tetragonal ordered Mg$_{0.25}$Zn$_{0.75}$Te (space group I$\bar{4}$2m) by r²SCANh → calculated energy gap 2.53 eV; vs experimental value: Mg0.25Zn0.75Te (alloy, F-43m): band gap 2.4 eV (UV-vis-NIR transmittance)
monoclinic C$_{5}$Cl$_{8}$F$_{4}$N$_{2}$O (space group C2/c) by rVV10 → hole effective mass (harmonic mean over directions) 4.094 m₀
triclinic C$_{14}$H$_{16}$N$_{2}$O$_{8}$Zn (space group P$\bar{1}$), electrons as charge carriers by r²SCAN+SOC → thermoelectric power (TEP) at 300 K with doping of 1e+18 per cubic centimetre -626 uV/K, thermoelectric power (TEP) at 300 K with doping of 1e+19 per cubic centimetre -428 uV/K, thermoelectric power (TEP) at 300 K with doping of 1e+20 per cubic centimetre -230 uV/K, thermoelectric power (TEP) at 300 K with doping of 1e+21 per cubic centimetre -50 uV/K
trigonal CuSrLiF$_{6}$ (space group P312) by DFT (PBEsol) → Hill-averaged shear modulus G$_{H}$ 26.40 GPa, Hill Young's modulus E$_{H}$ 69.05 GPa, elastic modulus C$_{11}$ 91.28 GPa, elastic modulus C$_{12}$ 40.61 GPa, elastic modulus C$_{13}$ 46.09 GPa, elastic modulus C$_{33}$ 91.06 GPa